- NaN3 (No. 140): r²SCAN calculated electronic band gap 4.02 eV
- Fe2CoPdN (No. 51): r²SCAN ρ 8.59 g cm⁻³, energy above the convex hull of competing phases 36 meV atom⁻¹, cohesive energy (E_coh) 4.72 eV per atom, density of states at the Fermi level 0.53 per eV per atom
- GaN, free-standing 2D crystal: r²SCAN frequency of the lowest Γ-point optical mode (negative values denote imaginary frequencies) 290.1 cm-1
- InAlN2 (No. 166): LDA (remark: doubtful) hole effective mass m_h* harmonically averaged over directions 0.702 m_e
- BaCoV3O8 (No. 166): PBE+U enthalpy of formation -2.43 eV per atom
- YCdTlPb (No. 47): PBEsol, Reuss's bound at 300 K bulk modulus in the Reuss approximation at 300 K calculated with the PBEsol functional 54.2 GPa
- zinc-blende BP (No. 216), +2.4% strain along [001], no Poisson relaxation: GFN1-xTB (tight binding) hole effective mass m_h* harmonically averaged over directions 0.232 m_e, strain energy per atom 6.412 meV atom⁻¹, tension-positive uniaxial stress 7.061 GPa
- K3AgBr4 (Pm-3m): PET-OMAD-S (machine-learned potential) θ_D^el 161.1 K
- rock-salt SrO (No. 225), (001)-plane biaxial strain: +0.75%: PBEsol (remark: without LO-TO splitting) ω_max(Γ) 217 cm-1; vs experiment: unstrained SrO (Fm-3m): highest zone-centre phonon 227 cm⁻¹ (infrared dielectric response)
- ScTiC2 (R-3m): PBE bulk elastic modulus 197 GPa
- FeNiPtGe (No. 47): r²SCAN rms Fermi velocity 2.35 10⁵ m/s
- Hf2ZrTi2N5 (No. 44): vdW-DF-C09 electronic density of states near the Fermi level (within about 0.4 eV) 0.390 states/eV per atom